Simulation summary

Q: What does DFT (PBEsol) give for N3TiZr2 (I4/mmm, no. 139)?
A: The elastic modulus C33 is 549.5 GPa, the elastic modulus C44 is 130.3 GPa, the VRH Poisson's ratio is 0.243, the vL (polycrystal) is 8.478 km/s, the transverse wave speed cT in a polycrystalline solid is 4.939 km/s and the Debye temperature from elastic constants is 731.1 K.

Task: estimate the r2SCAN meta-GGA result for C2Ta3W (P3m1, no. 156).
Answer: elastic modulus C33 534.7 GPa, elastic modulus C44 137.9 GPa, orientationally averaged unscreened plasma frequency 4.684 eV, intraband plasma energy for polarisation parallel to the basal plane 4.495 eV, ωp ∥ c 5.043 eV and product of resistivity and electron mean free path, averaged over directions 15.57 10⁻¹⁶ Ω m²

Task: estimate the r2SCAN meta-GGA result for ScInN2 (P4/mmm).
Answer: elastic modulus C33 316.0 GPa, elastic modulus C44 140.6 GPa, VRH Poisson's ratio 0.236, vL (polycrystal) 7.548 km/s, transverse wave speed cT in a polycrystalline solid 4.434 km/s and Debye temperature from elastic constants 637.1 K

Task: estimate the r2SCAN meta-GGA result for Mo3Ta2 (R-3m, no. 166).
Answer: elastic modulus C33 333.3 GPa, elastic modulus C44 125.1 GPa, orientationally averaged unscreened plasma frequency 6.250 eV, intraband plasma energy for polarisation parallel to the basal plane 6.478 eV, ωp ∥ c 5.768 eV and product of resistivity and electron mean free path, averaged over directions 9.791 10⁻¹⁶ Ω m²

Q: What does DFT (PBEsol) give for KAuF4 (I4/mcm)?
A: The elastic modulus C33 is 42.96 GPa, the elastic modulus C44 is 11.95 GPa, the VRH Poisson's ratio is 0.319, the vL (polycrystal) is 2.739 km/s, the transverse wave speed cT in a polycrystalline solid is 1.413 km/s and the Debye temperature from elastic constants is 182.6 K.

Task: estimate the DFT (PBEsol) result for GeSi3 (R-3m).
Answer: elastic modulus C33 180.7 GPa, elastic modulus C44 52.99 GPa, VRH Poisson's ratio 0.227, HV (empirical estimate) 8.816 GPa, vL (polycrystal) 7.259 km/s and transverse wave speed cT in a polycrystalline solid 4.313 km/s

Task: estimate the DFT (PBEsol) result for wurtzite GaN (P63mc).
Answer: elastic modulus C33 383.3 GPa, elastic modulus C44 92.11 GPa, VRH Poisson's ratio 0.259, HV (empirical estimate) 16.34 GPa, vL (polycrystal) 7.374 km/s and transverse wave speed cT in a polycrystalline solid 4.205 km/s
Measurements on it find a C33 of 379 GPa (wurtzite), a C44 of 103 GPa (wurtzite), a Poisson's ratio of 0.18 (single crystal, 298 K), a Knoop hardness of 10.8 GPa (wurtzite, 300 K), a longitudinal speed of sound of 8 km/s (wurtzite) and a transverse speed of sound of 4.444 km/s (single crystal, average of measured single-crystal elastic constants).

Task: estimate the DFT (PBEsol) result for CuAu-ordered GaAlN2 (P-4m2) (+0.5% biaxial strain in the (001) plane).
Answer: elastic modulus C33 264.4 GPa, elastic modulus C44 161.9 GPa, E_strained − E_unstrained 0.336 meV atom⁻¹, VRH Poisson's ratio 0.258, vL (polycrystal) 8.492 km/s and transverse wave speed cT in a polycrystalline solid 4.850 km/s

Q: What does DFT (PBEsol) give for N4Nb2TiZr (I-4m2, no. 119)?
A: The elastic modulus C33 is 677.0 GPa, the elastic modulus C44 is 107.6 GPa, the VRH Poisson's ratio is 0.278, the vL (polycrystal) is 8.334 km/s, the transverse wave speed cT in a polycrystalline solid is 4.618 km/s and the Debye temperature from elastic constants is 698.2 K.

Q: What does DFT (PBEsol) give for defect chalcopyrite ZnGa2Te4 (I-4)?
A: The elastic modulus C33 is 55.10 GPa, the elastic modulus C44 is 29.07 GPa, the VRH Poisson's ratio is 0.244, the vL (polycrystal) is 3.331 km/s, the transverse wave speed cT in a polycrystalline solid is 1.939 km/s and the Debye temperature from elastic constants is 207.1 K.

Task: estimate the r2SCAN meta-GGA result for HfTiC2 (P4/mmm).
Answer: elastic modulus C33 522.4 GPa, elastic modulus C44 183.6 GPa, orientationally averaged unscreened plasma frequency 3.586 eV, intraband plasma energy for polarisation parallel to the basal plane 3.521 eV, ωp ∥ c 3.713 eV and product of resistivity and electron mean free path, averaged over directions 26.80 10⁻¹⁶ Ω m²

Task: estimate the DFT (PBEsol) result for AsGa4P3 (R3m, no. 160).
Answer: elastic modulus C33 167.4 GPa, elastic modulus C44 44.86 GPa, VRH Poisson's ratio 0.241, HV (empirical estimate) 7.663 GPa, vL (polycrystal) 5.759 km/s and transverse wave speed cT in a polycrystalline solid 3.366 km/s

Task: estimate the DFT (PBEsol) result for scheelite SrWO4 (I41/a).
Answer: elastic modulus C33 104.2 GPa, elastic modulus C44 30.97 GPa, VRH Poisson's ratio 0.307, vL (polycrystal) 4.218 km/s, transverse wave speed cT in a polycrystalline solid 2.227 km/s and Debye temperature from elastic constants 304.1 K

Task: estimate the DFT (PBEsol) result for LaRh2Si2 (I4/mmm, no. 139).
Answer: elastic modulus C33 191.6 GPa, elastic modulus C44 102.3 GPa, VRH Poisson's ratio 0.248, vL (polycrystal) 5.791 km/s, transverse wave speed cT in a polycrystalline solid 3.354 km/s and Debye temperature from elastic constants 429.9 K
Experiment gives it a Debye temperature of 330 K.

Q: What does DFT (PBEsol) give for GaN2Y (P3m1, no. 156)?
A: The elastic modulus C33 is 179.4 GPa, the elastic modulus C44 is 29.99 GPa, the VRH Poisson's ratio is 0.369, the vL (polycrystal) is 5.813 km/s, the transverse wave speed cT in a polycrystalline solid is 2.651 km/s and the Debye temperature from elastic constants is 363.8 K.